First-principles data

r²SCAN gives tetragonal Nb₄CoGe (No. 124) an electron occupation of the 4p subshell per germanium atom of 2.9 and a band center ε_4p − E_F of occupied Ge states of -3.74 eV.
r²SCAN+rVV10 gives Ca2YN2 (R-3m) a ΔR between polarizations at 1064 nm of 1 points.
r²SCAN gives ε-hafnium dihydride (No. 139) a N_5d(E_F) of Hf in states/(eV·Hf atom) of 0.45 and a N_1s(E_F) of H in states/(eV·H atom) of 0.002.
r²SCAN+rVV10 gives monolayer α-In2Se3 (octahedral In down) on Zn(10-10) a vacuum level change (sheet-covered minus bare surface) of -0.523 eV.
r²SCAN+U shifted to the HSE06 gap predicts that monoclinic K₂CoCl₂F₂ (No. 12) has a refractive index for 589 nm light polarised at an angle of 15° to the a-axis of 1.57, an index of refraction at 589 nm for light polarized 16° from the c-axis of 1.61 and an index of refraction for b-polarized light (589 nm) of 1.63.
r²SCAN+rVV10 gives triclinic C₁₁H₁₄N₄O₂ (No. 1) an electron occupation of the 2p subshell per carbon atom of 2.7, an occupied C 2p band center relative to the valence band maximum of -4.50 eV, an electron occupation of the 1s subshell per hydrogen atom of 0.6, an occupied H 1s band center relative to the valence band maximum of -5.30 eV, an electron occupation of the 2p subshell per oxygen atom of 4.5 and an occupied O 2p band center relative to the valence band maximum of -3.69 eV.
r²SCAN with HSE06 band edges gives Hg on Sr's site in SrHg2O2Cl2 (P21/c) a transition level ε(+1/0) measured from the VBM of 0.56 eV and a transition level ε(+1/0) measured down from the CBM of 2.52 eV.
r²SCAN+rVV10 gives tetragonal MgHgTe₂ (No. 115) (T/K = 300) a cubic anharmonic force as a percentage of the harmonic force at classical thermal displacements of 26, a percentage of the inverse lifetime of heat-carrying phonons due to four-phonon collisions of 35 and a coherences' conductivity κ_C as a percentage of total lattice thermal conductivity of 5.
r²SCAN gives orthorhombic AgSb₅O₁₃ (No. 63) (T/K = 600) a lattice component of thermal conductivity (κ_l) of 1.9 W m⁻¹ K⁻¹, an isotope-pure lattice thermal conductivity (LTC) of 1.9 W m⁻¹ K⁻¹, a lattice thermal conductivity at a grain size of 100 nm of 1.8 W m⁻¹ K⁻¹, a thermal diffusivity due to phonons of 0.64 mm²/s, an isochoric heat capacity per unit volume of 2.94 MJ/(m³ K) and a heat-capacity-weighted anharmonic linewidth-to-frequency ratio in percent of 4.0.
r²SCAN+rVV10 gives amorphous Y₀.₂₆Zr₀.₂₆La₀.₂₅Hf₀.₂₃O₁.₇₄₅ (remark: a learned potential made the glass) a density of 6.462 g/cm^3, an E of 110.018 GPa, an average cation coordination of 6.453, an average nearest-neighbor bond length of 2.263 Å and a ΔE_f of -3.758 eV/atom.
HISS gives rhombohedral CaGa₂SnO₆ (No. 148) an effective mass of electrons of 0.38 m0.
r²SCAN gives orthorhombic NaSi₆ (No. 63) a second-order elastic constant C44 of 40.8 GPa, a second-order elastic constant C55 of 56.9 GPa and a second-order elastic constant C66 of 54.7 GPa.
r²SCAN gives monoclinic CaAgTe₂ (No. 5) an E_form of -0.97 eV/atom.
r²SCAN gives hexagonal Mg₄RuIrSn₂ (No. 187) a volume-normalized absorption cross section of a small nanosphere in water (400–700 nm) of 21 μm²/μm³ and a volume-normalized absorption cross section of a small nanosphere in water (700–1350 nm) of 7.3 μm²/μm³.
r²SCAN gives tetragonal TlCuSe₂ (No. 122) an average volume per atom of 25.7 Å^3/atom. In the lab, it shows a volume of 24.81 Å³/atom (diffraction).
r²SCAN gives PbCl2-type thorium disulfide (No. 62) a maximum phonon wavenumber of 343 cm⁻¹, a highest longitudinal-optic mode frequency at the Brillouin zone centre of 343 cm⁻¹, a phonon band center of 186 cm⁻¹, a first-moment Debye temperature of 357 K, a maximum phonon gap of 0 cm⁻¹ and a vibrational energy at 0 K of 34.6 meV/atom. Measurements on it find a Debye temperature of 380 K (PbCl2 type, calorimetric, derived from heat capacity at 51 to 298 K).
r²SCAN+rVV10 predicts that monoclinic La₄PtPSe₂ (No. 10) has an ε_2 at 0.5 eV excluding the intraband (Drude) term of 33, an ε_2 at 0.75 eV excluding the intraband (Drude) term of 19, an ε_2 at 1 eV excluding the intraband (Drude) term of 12, an ε_2 at 1.25 eV excluding the intraband (Drude) term of 6.9, an ε_2 at 1.5 eV excluding the intraband (Drude) term of 6.6 and an ε_2 at 2 eV excluding the intraband (Drude) term of 2.8.
r²SCAN predicts that monoclinic barium peroxide (No. 15) has an rms displacement u_rms of Ba along [100] at T = 298 K of 0.090 Å, an rms displacement of Ba along the b axis at 298 K of 0.086 Å, an rms vibrational amplitude of barium in the c direction at 298 K of 0.090 Å, an rms displacement u_rms of O along [100] at T = 298 K of 0.114 Å, an rms displacement of O along the b axis at 298 K of 0.121 Å and an rms vibrational amplitude of oxygen in the c direction at 298 K of 0.125 Å.
r²SCAN gives tetragonal GdRh₄B₄ (No. 137) a maximum spin moment within an atomic sphere of 7.02 Bohr magnetons.
r²SCAN gives Zn5Al2 (P4/mbm) an electronic density of states at the Fermi level N(E_F) of 0.32 per eV per atom.
r²SCAN gives SrAu6In2Al2 (C2/m) a density of states at the Fermi energy including spin-orbit interaction of 0.33 per eV per atom.
r²SCAN predicts that orthorhombic BaPd₅Sn₃ (No. 63) has an ε′(633 nm) of -6.1 and an ε_2 at 633 nm of 15.
r²SCAN predicts that tetragonal LaCu₄ (No. 139) has a N_5d(E_F) of La in states/(eV·La atom) of 1.07, a N_4f(E_F) of La in states/(eV·La atom) of 0.096 and a N_3d(E_F) of Cu in states/(eV·Cu atom) of 0.089.
r²SCAN+rVV10 gives monoclinic Rb₃KAg₂Sb₂ (No. 6) an effective mass of electrons of 0.43 m0.
r²SCAN predicts that orthorhombic Y₂Ga₃Ge (No. 25) has an average volume per atom of 20.6 Å^3/atom.
DD-r²SCANH predicts that Cs2AgRhF6 (Fm-3m) has an energy at which optical absorption first reaches 10 per micrometre of 6.733 eV, a reflectance at 589 nm of 5.576 %, a refractive index at 589 nm of 1.618, an optical constant k at λ = 589 nm of 0.000, a refractive index at 193 nm of 2.042 and an optical constant k at λ = 193 nm of 0.004.
GGA-PBEsol predicts that 2H-silicon carbide (No. 186) has a softest optical mode frequency at q = 0 (negative if unstable) of 253.4 cm⁻¹, a lattice thermal conductivity at 300 K, averaged over x, y and z of 495.1 W m⁻¹ K⁻¹, a phonon thermal conductivity perpendicular to the c-axis at 300 K of 517.5 W m⁻¹ K⁻¹, a κ_ph ∥ c at 300 K of 450.2 W m⁻¹ K⁻¹ and a directionally averaged lattice thermal conductivity at 300 K without isotope scattering of 560.0 W m⁻¹ K⁻¹. When SiC (4H, P63mc) is measured, the thermal conductivity is 4.9 W/(cm K), or 490 W/(m K) (very high purity, lightly n-type). When SiC (6H, P63mc) is measured, the thermal conductivity is 273 W/(m K) (single crystal, along c, 300 K, semi-insulating). When SiC (α, P63mc) is measured, the thermal conductivity is 490 W/(m K) (in the basal plane).
r²SCAN shifted to the HSE06 gap gives orthorhombic MoO(P₂O₇) (No. 62) a calculated onset–gap separation (E_onset − E_gap) of 0.01 eV, an E_onset (direct absorption, α = 10/μm) of 2.32 eV, an absorption coefficient at 589 nm from direct transitions of 0.00 per μm and an ideal PCE at 0.5 μm absorber thickness (direct transitions only) of 16.1 %.
r²SCAN+rVV10 gives tetragonal FrYSe₄ (No. 125) a calculated energy band gap of 0.77 eV.
r²SCAN with HSE06 band edges predicts that the v_La defect in rhombohedral La₃YO₆ (No. 148) has an emission linewidth at 300 K for electron capture by the -2 charge state of 0.65 eV.
r²SCAN50 predicts that CdP2 (Pna21) has a calculated min. direct gap of 4.639 eV. As measured, CdP2 (P43212) has a band gap of 2.06 eV (single crystal, 300 K).
r²SCAN predicts that monoclinic U₃Ni₂P₄ (No. 12) has a Ni-site V_zz of 2.38 ×10²¹ V/m², an asymmetry parameter η of the Ni EFG tensor of 0.44, an absolute value of the nuclear quadrupole coupling constant of nickel of 9.32 MHz and a maximum nickel nuclear quadrupole resonance (NQR) frequency of 4.81 MHz.